Simulation summary

Ag₂GeS₃ (No. 9) by hybrid DFT (HSE06) => calculated band gap 1.57 eV [measured: Ag2GeS3 (Cmc21): band gap 1.98 eV (optical absorption edge)]
ζ-V2O5 (C2/m) by hybrid DFT (HSE06) => calculated band gap 3.00 eV [measured: V2O5 (orthorhombic alpha-V2O5, Pmmn): optical gap 2.47 eV (powder, UV-Vis absorption)]
In₂NAs (No. 26) by DFT (r2SCAN) => calculated band gap 0.00 eV
MgZn2S2Te (P3m1) by M06-HF => calculated band gap 6.53 eV